compound	space group	functional	result	observed
wurtzite GaSb	P6_3mc, hexagonal	r2SCAN+rVV10 and r2SCAN	average electronic permittivity εel 13.95	GaSb (F-43m): electronic permittivity = 14.44 (300 K, reflectance and oscillator fit)
ordered Ba0.5Sr0.5TiO3	I4mm, tetragonal	r2SCAN	average electronic permittivity εel 5.50; mean energy ⟨ħω⟩ of the polar phonon modes 78 meV; average phonon energy 39 meV	Ba0.5Sr0.5TiO3 (alloy, Pm-3m): electronic permittivity = 5.48 (298 K, square of refractive index, film deposited at 50% OMR, refractive index squared)
Bi2Te3	Fmm2	r2SCAN+rVV10 and r2SCAN	average electronic permittivity εel 18.07	Bi2Te3 (R-3m): electronic permittivity = 85 (single crystal, in the basal plane, infrared optics)
In2BiSbO8	Cmmm, orthorhombic	r2SCAN	average electronic permittivity εel 5.13	-